DFT results

Task: estimate the r2SCAN with HSE06 band edges result for Bi on In's site in ZnInGaO4 [R3m] (remark: further charges may be stable).
Answer: 0–0 transition energy for electron capture starting from charge state +2 1.59 eV, Franck–Condon relaxation energy on electron trapping by the +2 charge state 0.90 eV, average phonon energy for electron capture in charge state +2 61 meV, lower-bound estimate of the Huang–Rhys parameter S for electron trapping in charge state +2 14.6, classical energy barrier to non-radiative electron capture by the defect in charge state +2 0.13 eV and PL band maximum ħω_max for radiative capture of a CBM electron in charge state +2 0.69 eV

Task: estimate the r²SCAN result for AuAg2Pt3 [P-3m1].
Answer: σ_abs/V for a small spherical nanoparticle in water at λ = 400–700 nm 20 μm²/μm³ and σ_abs/V for a small spherical nanoparticle in water at λ = 700–1350 nm 4.0 μm²/μm³

Task: estimate the HSE result for Ga_Ge in alpha-quartz GeO2 [P3121].
Answer: trap level E_t − E_v (3+/0) 1.51 eV, trap depth E_c − E_t (3+/0) 4.09 eV, trap level E_t − E_v (0/-) 1.61 eV and trap depth E_c − E_t (0/-) 3.99 eV

Task: estimate the HSE result for Zn5MnO10B2 [Pmc21].
Answer: largest magnitude of the magnetisation integrated over one Mn-centred atomic sphere 2.94 μB

Task: estimate the r²SCAN result for Mg2Sr2As3 [C2/m].
Answer: shear modulus 35 GPa and E 84 GPa

Task: estimate the r2SCAN+rVV10 result for NH4GaF4 [I4/mcm].
Answer: hydrostatic bulk modulus 54.5 GPa

Task: estimate the r²SCAN result for RhTa5 [C2/m].
Answer: EFG V_zz (Rh) 9.06 ×10²¹ V/m² and η_Q(Rh) 0.21

Task: estimate the r2SCAN+rVV10 result for CsBr2Cl6 [C2/c].
Answer: EFG V_zz (Cs) 2.02 ×10²¹ V/m², η_Q(Cs) 0.97, abs(C_Q) for Cs 0.168 MHz, highest NQR transition frequency for Cs 0.032 MHz, EFG V_zz (Br) 115 ×10²¹ V/m² and η_Q(Br) 0.09

Task: estimate the r2SCAN+rVV10 with HSE06 band edges result for Te_I in trigonal SbI3 (chemical potentials set by the host's decomposition products) (remark: further charges may be stable).
Answer: defect formation energy at the valence band maximum (q = +3) 0.24 eV, defect formation energy at the valence band maximum (q = +2) 0.68 eV, defect formation energy at the valence band maximum (q = +1) 0.72 eV, defect formation energy at the valence band maximum (q = 0) 0.83 eV and defect formation energy at the valence band maximum (q = -1) 1.56 eV

Q: What does r2SCAN+rVV10 give for TlLiCs2Br6 [Fm-3m]?
A: The mean net atomic charge of Cs from Bader analysis is 0.86 e, the mean net atomic charge of Li from Bader analysis is 0.91 e, the mean net atomic charge of Tl from Bader analysis is 1.18 e and the mean net atomic charge of Br from Bader analysis is -0.64 e.

Task: estimate the r²SCAN result for Ca2MgAg3Zn4 [P-4m2].
Answer: unscreened plasma frequency 5.83 eV, r.m.s. Fermi speed 7.49 ×10⁵ m/s, interconnect figure of merit ρλ 11.8 ×10⁻¹⁶ Ω m², ω_p,min 5.01 eV, maximum plasma frequency 6.20 eV and ρλ product along the best axis 10.5 ×10⁻¹⁶ Ω m²

Task: estimate the r²SCAN result for V3B4 [Immm].
Answer: V 3d PDOS at E_F (states/eV/V atom) 0.80 and B 2p PDOS at E_F (states/eV/B atom) 0.051

Q: What does r2SCAN+rVV10 give for monoclinic Ta2O5(110) on cubic BaO(100)?
A: The ideal work of separation (W_sep) is 1.61 J/m², the closest atomic contact across the interface is 1.92 Å and the dipole potential step across the interface is 2.54 eV.

Task: estimate the WC result for PdRuAl2 [Fm-3m].
Answer: average volume per atom 14 A^3/atom

Task: estimate the r²SCAN result for IrBaO3 [C2/c].
Answer: saturation magnetization 0.17 T and spin polarization at the Fermi level -76 %
When IrBaO3 (9-layer polytype, C2/m) is measured, the saturation moment per atom is 0.006 μB (5 K, magnetisation).

Task: estimate the r²SCAN result for ScZrAl [I4mm].
Answer: energy width ΔE of the hyperbolic window 0.00 eV and average interband ε₂ between 800 and 2500 nm 38

Task: estimate the r2SCAN+U result for PtCu2Er2Ba3O10 [C2/m].
Answer: mean Bader atomic volume of barium 22.5 Å^3, mean Bader atomic volume of erbium 12.7 Å^3, mean Bader atomic volume of copper 10.4 Å^3, mean Bader atomic volume of platinum 11.8 Å^3 and mean Bader atomic volume of oxygen 13.0 Å^3

Q: What does HSE give for GaAgMg2Se2S2 [Fmm2]?
A: The median energy of optical transitions is 7.279 eV and the mixing energy relative to Mg2AgGaS4 and Mg2AgGaSe4 in the I-42m structure is 6.206 meV atom⁻¹.

Q: What does r2SCAN shifted to the HSE06 gap give for ZrCe2Sr3N6 [C2/m]?
A: The zero-frequency electronic refractive index is 2.79, the electronic part of the relative permittivity (ε_el) is 7.81, the RI at 589 nm is 3.47, the birefringence in the long-wavelength limit is 0.242, the birefringence at a wavelength of 589 nm is 0.299 and the direct absorption onset at α = 1 μm⁻¹ is 1.89 eV.

Q: What does SevenNet-0+D3(BJ) (machine-learned potential) give for WMoP2Br2 [P3m1] (remark: doubtful: it relaxed to a cell whose proportions differ from the given one's by over 8%)?
A: The bulk modulus is 61 GPa.

Task: estimate the r²SCAN result for Mn4LaB4 [P2/c].
Answer: average volume per atom 12 A^3/atom

Q: What does r²SCAN give for Ir3NiY2 [R-3m]?
A: The bandgap calculated with spin–orbit coupling (SOC) is 0.00 eV.

Q: What does HSE give for Al5Mo [P-62m]?
A: The bulk modulus is 124 GPa.

Q: What does r2SCAN+U give for Pd3NiK3O8 [C2/m]?
A: The mean net atomic charge of K from Bader analysis is 0.85 e, the mean net atomic charge of Ni from Bader analysis is 1.27 e, the mean net atomic charge of Pd from Bader analysis is 1.38 e and the mean net atomic charge of O from Bader analysis is -0.99 e.